Formula  Symmetry  Case  measured  Method  Remark  Result
cubic Pu$_3$SnC  Pm$\bar{3}$m  -  -  DFT-r2SCAN  -  absorption cross section per particle volume (C$_{abs}$/V) for a small sphere immersed in water, 400 to 700 nm 12 μm²/μm³; absorption cross section per particle volume (C$_{abs}$/V) for a small sphere immersed in water, 700 to 1350 nm 4.0 μm²/μm³
cubic Mg$_3$Co$_2$Zn  Fd$\bar{3}$m  -  -  r²SCAN+rVV10  -  volumetric mass density 4.35 g/cm3; E$_{compound}$ − E$_{competing}$ phases 73 meV per atom; atomization energy per atom 2.82 eV/atom; electronic DOS g(E$_F$) 0.45 per eV per atom
LiInSi$_2$O$_6$ clinopyroxene  -  electrons in the conduction band  -  HSE06 with spin–orbit coupling  -  S (900 K, doping 1e+18 cm⁻³) -539 μV K⁻¹; S (900 K, doping 1e+19 cm⁻³) -342 μV K⁻¹; S (900 K, doping 1e+20 cm⁻³) -160 μV K⁻¹
Cs2GaH3P4O14  P21/c  -  -  DFT-r2SCAN  -  bulk modulus K 30 GPa
rhombohedral Ca$_2$LuSbO$_6$  R$\bar{3}$  -  -  MACE-MPA-0 (machine-learned potential)  -  G$_H$ 75.50 GPa; E$_{VRH}$ 190.2 GPa; single-crystal elastic constant C11 257.6 GPa; single-crystal elastic constant C12 99.47 GPa; single-crystal elastic constant C13 71.90 GPa; single-crystal elastic constant C33 200.6 GPa
triclinic Hf$_7$TiO$_{16}$  P1  Hf-site Al ($\mathrm{Al_{Hf}}$), 1a site at (0.01, 0.52, 0.06)  -  r²SCAN with HSE06 band edges  further charges may be stable  charge-state transition level (1+/1-) referenced to the VBM 0.99 eV; charge-state transition level (1+/1-) under the CBM 3.76 eV
hexagonal CuCNSe  P6$_3$mc  -  -  DFT-PBEsol  -  orientationally averaged effective hole mass (harmonic average) 0.515 m_0
orthorhombic Ba$_2$Ge$_2$Te$_5$  Pna2$_1$  H interstitial ($\mathrm{H_{i}}$)  -  r²SCAN+rVV10 with HSE06 band edges  -  charge-state transition level (1+/1-) referenced to the VBM 1.07 eV; charge-state transition level (1+/1-) under the CBM 0.28 eV
SrCaPd2As2  P-3m1  -  -  DFT-r2SCAN  -  bare intraband plasma frequency ħω_p 4.79 eV; unscreened plasma energy (minimum over polarisation directions) 1.19 eV; lowest plasmon energy ħω_pl 3.42 eV; width of the transparent window on the high-energy side of the plasmon 0.00 eV; solar absorptance of an opaque sample 49 %; luminous transmittance T$_{lum}$ for a 10 nm thin film 44 %
monoclinic Mg$_2$FeO$_3$  Cm  -  -  r²SCAN+U  -  shear elastic modulus 106 GPa; Young modulus 264 GPa; Poisson ratio 0.24; volumetric mass density 4.39 g/cm3; bulk modulus of elasticity 170 GPa; Ranganathan–Ostoja-Starzewski anisotropy index 0.04
stannite copper zinc silicon sulfide  -  -  -  DFT-r2SCAN  -  average electron effective mass 0.26 m_0
trigonal CoPt$_2$O$_6$  P$\bar{3}$1m  -  -  r²SCAN+U  -  magnetic moment on the cobalt atom 2.73 Bohr magnetons; magnetic moment on the platinum atom 0.23 Bohr magnetons; magnetic moment on the oxygen atom 0.25 Bohr magnetons
cubic LiCu$_3$TiTe$_4$  P$\bar{4}$3m  -  -  DFT-HSE06  -  computed lowest direct band-gap energy E$_{dir}$ 2.079 eV; orientationally averaged effective hole mass (harmonic average) 0.437 m_0; G$_H$ 15.45 GPa; E$_{VRH}$ 40.60 GPa; single-crystal elastic constant C11 57.83 GPa; single-crystal elastic constant C12 25.70 GPa
hexagonal PrPdZn  P$\bar{6}$2m  dilute Mo impurity  -  DFT-r2SCAN  it replaces Pd; with a chemical potential of -1.32 eV for the replaced atom  solution energy relative to the elemental solute 1.35 eV
orthorhombic U$_2$O$_2$Cl$_4$F  Cmmm  -  -  r²SCAN+U  -  formation energy relative to the convex hull 35 meV per atom; volumetric mass density 5.10 g/cm3
tetragonal Ag$_2$TlO$_4$  I4$_1$/a  -  -  DFT-PBEsol  doubtful: the average over energy may be far from the value at the Fermi level itself, and can even change the other way  electronic DOS in a window of about ±0.4 eV centered on the Fermi energy 0.474 states/eV per atom
Sc3ZnAl3  Imm2  -  -  DFT-r2SCAN  -  minimum zinc–aluminum bond distance d$_{min}$ 2.50 angstrom; d$_{NN}$(Al–Al) 2.60 angstrom; minimum scandium–aluminum bond distance d$_{min}$ 2.93 angstrom; minimum scandium–zinc bond distance d$_{min}$ 2.93 angstrom
CeHf3O8  P1  neutral Ce vacancy, Ce-rich  -  DFT-r2SCAN  -  change in net magnetic moment 0.0 Bohr magnetons
TlNi2Te2  I4/mmm  (103) surface  -  DFT-r2SCAN  -  electron work function 4.38 eV
orthorhombic Mg$_2$Au(100) slab  Pnma  outermost layer Mg, subsurface Mg and Au  -  DFT-r2SCAN  -  electron work function 3.47 eV
C15 HfZn2  Fd-3m  -  Debye temperature 289 K (calorimetric, low-temperature thermal measurement)  r²SCAN0  -  T$_{Debye}$ 383 K
Ti2NbAs2  P4/mbm  -  -  DFT-r2SCAN  -  average atomic basin volume of titanium from Bader analysis 10.8 Å3; average atomic basin volume of niobium from Bader analysis 18.4 Å3; average atomic basin volume of arsenic from Bader analysis 20.6 Å3
inverse spinel zinc orthostannate  Imma  Zn-site Al ($\mathrm{Al_{Zn}}$), growth environment most conducive to this defect, lattice site 4c (0.25, 0.25, 0.25)  -  r²SCAN with HSE06 band edges  further charges may be stable  formation energy at the VBM for charge state +1 -2.32 eV
Hf9InAl2  P4/mmm  -  -  DFT-r2SCAN  -  avg. Bader charge (Hf) 0.35 e; avg. Bader charge (In) -1.29 e; avg. Bader charge (Al) -0.93 e